First-principles data

Compound	Symmetry	Case	Functional	DMFT band gap in the paramagnetic phase [eV]	Ratio of the DMFT effective mass to the band mass	Electronic specific heat coefficient γ per formula unit from dynamical mean-field theory [mJ/(mol K²)]	Largest long-lived local moment along one axis in paramagnetic DMFT [Bohr magnetons]	Largest instantaneous local magnetic moment along one axis from DMFT [Bohr magnetons]	measured
CoSrO$_{3}$	No. 194	double counting: following, kelvin: 600	PBEsol+DMFT at 600 K, paramagnetic	0.0	2.7	53.2	0.9	1.57	CoSrO3 (Pm-3m): Sommerfeld coefficient = 45.7 mJ/(mol K²) (from the heat capacity, on a polycrystal)